monoclinic LaAu$_3$Ga$_2$ intermetallic (space group No. 12) was studied in r2SCAN, where its interband imaginary permittivity ε″ at 3 eV equals 9.3 and its interband imaginary permittivity ε″ at 5 eV equals 7.7.

Within r2SCAN, rhombohedral Fe$_4$Co intermetallic (space group No. 166) is found to have a magnetic polarization J of 2.50 T and a spin polarization ratio at the Fermi level of -26 %.

trigonal calcium silver iridium fluoride (CaAgIrF$_6$) (space group No. 163) was studied in r2SCAN with spin–orbit coupling, where its r2SCAN band gap with spin-orbit coupling equals 2.05 eV.

monoclinic Cs$_2$CO$_3$ (space group No. 14) was studied in revPBE+D3, where its E$_f$ equals -1.8 eV/atom. As measured, it has a formation enthalpy of -1139.7 kJ/mol, or -1.9687 eV/atom (298 K).

Within r2SCAN, tetragonal SrBe(OH)$_4$ (space group No. 142) is found to have a pressure derivative of the highest mode frequency of -1.7 cm-1/GPa, a Grueneisen coefficient of the highest-lying vibrational mode of -0.02 and a bulk modulus (K) of 40 GPa.

orthorhombic potassium iron oxide (KFeO$_2$) (space group No. 61) was studied in HSE06, where its largest sphere-integrated Fe moment magnitude equals 3.73 μB. Measurements on KFeO2 (Pbca) find an ordered moment of 3.91 μB (for Fe, neutron powder diffraction).

a CuAl(001) contact to AgGaS$_2$(101) was studied in r2SCAN+rVV10 with HSE06 band edges (remark: this method failed a lab check: a barrier's change between two metals on one substrate), where its n-type SBH equals 0.80 eV and its p-type SBH equals 1.47 eV.

orthorhombic barium gallium antimonide (Ba$_3$GaSb$_3$) (space group No. 64) was studied in r2SCAN+rVV10, where its atomic volume equals 38 Å^3/atom.

Within r2SCAN+rVV10 with HSE06 band edges, Se substituting for P in monoclinic barium phosphide (BaP$_3$) (space group No. 12) (Wyckoff 8j, x = 0.08, y = 0.27, z = 0.71) is found to have a ZPL (h⁺ capture at q = 0) of 0.93 eV, a Franck–Condon shift for hole capture at charge 0 of 0.46 eV, a mean phonon energy ħω for hole capture at q = 0 of 19 meV, a lower bound on the Huang–Rhys factor S for hole capture in charge state 0 of 24.5, a classical activation barrier to radiationless hole capture at a centre of charge 0 of 0.12 eV and a free-to-bound emission peak (radiative hole capture, initial q = 0) of 0.47 eV.

Within r2SCAN, La2Au4SnSb (space group P-3m1) is found to have a PDOS(E$_F$) of antimony 5p orbitals per eV per atom of Sb of 0.36.

Within r2SCAN, monoclinic Cr$_2$Co$_3$Ir$_3$ intermetallic (space group No. 6) (remark: metallic, and in good metals electrons carry most of the heat) is found to have a ratio of bulk modulus to shear modulus of 1.75, a longitudinal acoustic velocity of 5.18 km/s, a transverse sound velocity of 2.95 km/s, a Debye sound velocity v$_D$ of 3.28 km/s, a Debye temperature T$_D$ of 418 K and a minimum lattice thermal conductivity κ$_{min}$ of 1.1 W/(m·K).

Zr3Ti2Zn (space group P4/mmm) was studied in r2SCAN, where its volume scaling exponent of the magnetic moment equals 0.94 and its hydrostatic bulk modulus equals 96.3 GPa.